According to r2SCAN+rVV10, Ba2Pt (R-3m) has a volume of 44.4 Å³ per atom. According to PET-OMat-S (machine-learned potential), bismuth hydride (BiH3) (No. 221) has a volume of 18.8 Å³ per atom. According to DFT (r2SCAN), Fe2PtSn (I4/mmm) has a volume of 15.4 Å³ per atom. According to DFT-PBE, TiNbMo2 intermetallic (No. 225) has a volume of 16.4 Å³ per atom. According to DFT (r2SCAN), lithium cobalt silicide (Li2CoSi3) (No. 194) has a volume of 13.0 Å³ per atom. At the TPSS level, rock-salt cadmium selenide shows a volume of 23.4 Å³ per atom. As measured, CdSe (P63mc) has a volume of 28.05 Å³/atom (diffraction). According to DFT (r2SCAN), Eu2H2S (No. 164) has a volume of 18.9 Å³ per atom. At the rev-vdW-DF2 level, thallium(I) hydroxide (TlOH) (No. 4) shows a volume of 17.0 Å³ per atom. According to GFN1-xTB (tight binding), zinc-blende SiGe (F-43m) (at 1.5 GPa) has a volume of 22.7 Å³ per atom. According to DFT (r2SCAN), cesium nickel chromium fluoride (CsNiCrF6) (No. 74) has a volume of 15.1 Å³ per atom. At the r2SCAN+rVV10 level, ordered RbFe2Se1.5S1.5 (No. 6) shows a volume of 24.6 Å³ per atom. According to PBE+D3(BJ), α-tin (No. 227) (external pressure of 2 GPa) has a volume of 34.2 Å³ per atom. Experiment gives Sn (Fd-3m) at ambient pressure a volume of 34.19 Å³/atom (diffraction).